formula & space group & method & result & measured \\
\hline
cubic ordered Cd$_{0.125}$Zn$_{0.875}$Se & F$\bar{4}$3m, #216 & GW (G0W0 from r2SCAN) & quasiparticle weight at valence top 0.78; quasiparticle weight at conduction bottom 0.81; theoretical band gap with spin-orbit coupling 2.35 eV & - \\
monoclinic Nb$_{3}$O$_{5}$ & Cc, #9 & GW (G0W0 from HSE06) & quasiparticle weight at valence top 0.74; quasiparticle weight at conduction bottom 0.75 & - \\
tetragonal BaAu$_{2}$S$_{2}$ & I4$_{1}$/amd, #141 & GW (G0W0 from r2SCAN) & quasiparticle weight at valence top 0.77; quasiparticle weight at conduction bottom 0.81; theoretical band gap with spin-orbit coupling 2.78 eV; theoretical least direct gap with spin-orbit coupling 2.81 eV & optical gap 2.49 eV (at an unstated temperature) \\
BaAu2SiTe4 & I222 & GW (G0W0 from HSE06) & quasiparticle weight at valence top 0.79; quasiparticle weight at conduction bottom 0.80; theoretical band gap with spin-orbit coupling 0.97 eV; theoretical least direct gap with spin-orbit coupling 0.97 eV & - \\
monoclinic Ag2HgSnSeS3 & Cm & GW (G0W0 from HSE06) & quasiparticle weight at valence top 0.76; quasiparticle weight at conduction bottom 0.79 & - \\
trigonal SrIr$_{2}$O$_{6}$ & P$\bar{3}$1m, #162 & GW (G0W0 from r2SCAN) & quasiparticle weight at valence top 0.65; quasiparticle weight at conduction bottom 0.64 & - \\
monoclinic CuGaSeS & Cc, #9 & GW (G0W0 from r2SCAN) & quasiparticle weight at valence top 0.71; quasiparticle weight at conduction bottom 0.78 & - \\
rhombohedral Cu$_{3}$TaTeS$_{3}$ & R3m, #160 & GW (G0W0 from r2SCAN) & quasiparticle weight at valence top 0.73; quasiparticle weight at conduction bottom 0.76 & - \\